Simulation summary

| Compound | Symmetry | Case | lab value | Functional | Remark | Result |
|---|---|---|---|---|---|---|
| C<sub>49</sub>-TiSi<sub>2</sub>/Si(110) contact, with interfacial Er | - | - | - | r2SCAN with HSE06 band edges | this method failed its lab check; 4f levels left out | Schottky barrier height for electrons 0.28 eV; Schottky barrier height for holes 0.84 eV |
| AlBr<sub>4</sub>Cl<sub>2</sub>Lu | C2, #5 | - | - | optB88-vdW | - | electron effective mass m* 0.63 m_0 |
| Ag<sub>4</sub>AlZn<sub>8</sub> | Pmm2, #25 | - | - | r²SCAN | - | absorption cross section per unit volume of a small sphere in water from 400 to 700 nm 12 μm²/μm³; absorption cross section per unit volume of a small sphere in water from 700 to 1350 nm 2.5 μm²/μm³ |
| Au<sub>3</sub>Bi<sub>2</sub>Pd<sub>2</sub> | P-1, #2 | - | - | r²SCAN | metallic, and in good metals electrons carry most of the heat | B/G 5.38; P-wave velocity V<sub>P</sub> 2.89 km/s; transverse elastic wave velocity v<sub>t</sub> 1.12 km/s; Debye sound velocity v<sub>D</sub> 1.27 km/s; Debye temperature θ<sub>D</sub> 138 K; amorphous limit of the lattice thermal conductivity 0.38 W m⁻¹ K⁻¹ |
| antifluorite Mg<sub>2</sub>Si | - | point defect V<sub>Si</sub>, at the chemical potential limit most favorable to the defect | - | r2SCAN with HSE06 band edges | further charges may be stable | ΔH<sub>f</sub> (E<sub>F</sub> = E<sub>VBM</sub> + E<sub>g</sub>/2) 1.62 eV |
| F-43m CdS(110) on I-42d CuGaTe2(110) | - | - | - | r2SCAN+rVV10 | - | barrier height for holes going from the film to the substrate -1.68 eV |
| La3Np2O10 | P-1 | - | - | r2SCAN+U | - | net spin magnetisation including spin-orbit coupling 2.81 μB per formula unit |
| SnAs2 | C2/m | - | - | HSE | - | computed minimum direct band gap 0.15 eV |
| GeSeTe | P2<sub>1</sub>/m, #11 | - | - | r2SCAN+rVV10 | - | wavelength of the dip in reflectivity 460 nm; reflectance at the local minimum of the reflection spectrum 43 % |
| Cu<sub>8</sub>Sc<sub>3</sub> | C2/m, #12 | - | - | r²SCAN | - | ρλ along the worst axis 27.7 ×10⁻¹⁶ Ω m² |
| MgMnO<sub>6</sub>SiZn | Cmce, #64 | - | - | HSE | - | largest sphere-integrated Mn moment magnitude 2.54 Bohr magnetons; largest sphere-integrated O moment magnitude 0.13 Bohr magnetons |
| CrIn<sub>2</sub>O<sub>6</sub>Zn | P1, #1 | at T = 600 K | - | r2SCAN+U | - | κ<sub>L</sub> along a 2.7 W m⁻¹ K⁻¹; κ<sub>lat</sub> (b axis) 2.7 W m⁻¹ K⁻¹; lattice thermal conductivity along the c axis 2.6 W m⁻¹ K⁻¹ |
| HgMgSSe | R3m, #160 | point defect O<sub>i</sub> | - | the study of a defect (r2SCAN+rVV10, against HSE06's band edges) | - | defect formation energy for a midgap Fermi level, minimized over the allowed atomic chemical potentials 1.74 eV; ΔE<sub>f</sub> of the interstitial (E<sub>F</sub> at mid-gap, μ of the pure element) -0.93 eV |
| C<sub>12</sub>H<sub>24</sub>CaCl<sub>2</sub>N<sub>6</sub>O<sub>7</sub> | C2, #5 | - | - | r2SCAN and r2SCAN+rVV10 | - | ion-clamped dielectric constant 2.55; refractive index n 1.60; linear birefringence 0.115; optical reflectivity at photon energies below E<sub>g</sub> 0.053; electronic contribution to the polarizability 40.1 Å³ per formula unit; maximum polar-mode LO frequency ω<sub>LO</sub> 3691 cm⁻¹ |
| MgC2 | P42/mnm | +1.6% biaxial strain in the (001) plane, other dimensions held | - | GGA-PBEsol | - | optical absorption threshold at 10 per micron 4.465 eV; R(589 nm) 15.46 %; RI at 589 nm 2.296; extinction coefficient at 589 nm 0.000; RI at 193 nm 1.716; extinction coefficient at 193 nm 1.927 |
| Ca<sub>2</sub>GeN<sub>4</sub>Si | I-4, #82 | substitutional vanadium on the Ge site | - | r2SCAN with HSE06 band edges | - | transition level ε(+/0) measured from the VBM 2.84 eV; transition level ε(+/0) measured down from the CBM 2.17 eV; transition level ε(0/-) measured from the VBM 3.40 eV; transition level ε(0/-) measured down from the CBM 1.61 eV; transition level ε(-/2-) measured from the VBM 4.52 eV; transition level ε(-/2-) measured down from the CBM 0.48 eV |
| Mg<sub>2</sub>O<sub>3</sub>V | C2/m, #12 | - | - | r2SCAN+U | - | mean atomic volume 9.6 Å³/atom |
| F<sub>3</sub>Y | P-3c1, #165 | - | F3Y (Pnma): electronic permittivity = 2.397 (along b, 295 K, polarized infrared reflectance), refractive index = 1.46 (at 2500 nm) | r²SCAN | - | ion-clamped dielectric constant 2.65; ionic part of the relative permittivity 11.1; refractive index n 1.63; linear birefringence 0.011; optical reflectivity at photon energies below E<sub>g</sub> 0.057; electronic contribution to the polarizability 3.90 Å³ per formula unit |
| Li<sub>4</sub>S<sub>4</sub>Zr | C2/m, #12 | - | - | r2SCAN shifted to the HSE06 gap | - | computed absorption onset energy minus bandgap 0.05 eV; direct-transition absorption onset at α = 10 × 10⁴ cm⁻¹ 3.35 eV; α<sub>dir</sub>(589 nm) 0.37 per μm; photovoltaic efficiency limit of a 0.5 μm film from direct optical transitions 18.8 % |
| Mg<sub>2</sub>NbO<sub>6</sub>Y | R3, #146 | - | - | r²SCAN | - | lowest zone-center optical phonon frequency (negative if imaginary) 173.6 cm⁻¹; one-third of the trace of the high-frequency dielectric tensor 4.029; n<sub>avg</sub> (long-wavelength limit, mean over directions) 2.007; linear birefringence (e-ray index minus o-ray index) -0.047 |
| Ag<sub>3</sub>Al<sub>2</sub>Mg | P4/mmm, #123 | - | - | r²SCAN | - | electronic density of states at the Fermi level N(E<sub>F</sub>) 0.23 per eV per atom |
| Si<sub>0.3333</sub>O<sub>0.6667</sub> glass | - | point defect Mg<sub>Si</sub>, mean value for the sites sampled | - | HSE | this method missed its lab check; a learned potential made the glass; HSE06 spreads holes too much in silica | ε<sub>vert</sub>(-1→0) − E<sub>VBM</sub> 1.08 eV; E<sub>CBM</sub> − ε<sub>vert</sub>(-1→0) 6.41 eV; ε<sub>vert</sub>(-1→-2) − E<sub>VBM</sub> 5.84 eV; E<sub>CBM</sub> − ε<sub>vert</sub>(-1→-2) 1.65 eV; ε<sub>vert</sub>(-2→-1) − E<sub>VBM</sub> 2.43 eV; E<sub>CBM</sub> − ε<sub>vert</sub>(-2→-1) 5.06 eV |
| Al<sub>3</sub>BPSb<sub>3</sub> | R3m, #160 | - | - | r²SCAN | - | density of states N(E) averaged over approximately E<sub>F</sub> ± 0.2 eV 0.080 states/eV per atom |
| C<sub>3</sub>Mo<sub>2</sub>S<sub>3</sub>Sc<sub>4</sub> | C2/c, #15 | - | - | r²SCAN | - | mean Bader charge on scandium atoms 1.71 e; mean Bader charge on molybdenum atoms 1.25 e; mean Bader charge on carbon atoms -1.83 e; mean Bader charge on sulfur atoms -1.28 e |